DFT results

NaCl [P6_3/mmc, hexagonal]; r²SCAN, harmonic, at constant volume; constant-volume heat capacity at 298 K (r2SCAN, harmonic approximation) 47.6 J/(mol K) [measured: NaCl (Fm-3m): heat capacity 50.5 J/(mol K) (298.15 K, evaluated compilation)]
CaLi2GeO4 [I-42m, tetragonal]; r²SCAN, harmonic, at constant volume; constant-volume heat capacity at 298 K (r2SCAN, harmonic approximation) 145.6 J/(mol K)
Ga2PtDy [Cmcm, orthorhombic]; r²SCAN, harmonic, at constant volume; constant-volume heat capacity at 298 K (r2SCAN, harmonic approximation) 96.0 J/(mol K)
Ir4HfSc3 [P4/mmm, tetragonal]; r²SCAN, harmonic, at constant volume; constant-volume heat capacity at 298 K (r2SCAN, harmonic approximation) 188.0 J/(mol K)
Nb4N5 [I4/m, tetragonal]; r²SCAN, harmonic, at constant volume; constant-volume heat capacity at 298 K (r2SCAN, harmonic approximation) 167.4 J/(mol K)
Y2ZnAl3 [R-3m]; r²SCAN, harmonic, at constant volume; constant-volume heat capacity at 298 K (r2SCAN, harmonic approximation) 138.6 J/(mol K)
CdTi2 [I4/mmm, tetragonal]; r²SCAN, harmonic, at constant volume; constant-volume heat capacity at 298 K (r2SCAN, harmonic approximation) 69.9 J/(mol K)
VLiO3 [R3c, rhombohedral]; r²SCAN, harmonic, at constant volume; constant-volume heat capacity at 298 K (r2SCAN, harmonic approximation) 90.0 J/(mol K)
Sn3SiO8 [Immm, orthorhombic], element: Si; r²SCAN, harmonic, at constant volume; constant-volume heat capacity at 298 K (r2SCAN, harmonic approximation) 211 J/(mol K)
La4O4Se3 [Amm2, orthorhombic]; r²SCAN+rVV10, harmonic, at constant volume; constant-volume heat capacity at 298 K (r2SCAN, harmonic approximation) 245 J/(mol K)
IrSi2 [Fm-3m, cubic]; r²SCAN, harmonic, at constant volume; constant-volume heat capacity at 298 K (r2SCAN, harmonic approximation) 66.3 J/(mol K)
PtZnF6 [R-3, rhombohedral]; r²SCAN, harmonic, at constant volume; constant-volume heat capacity at 298 K (r2SCAN, harmonic approximation) 163.2 J/(mol K)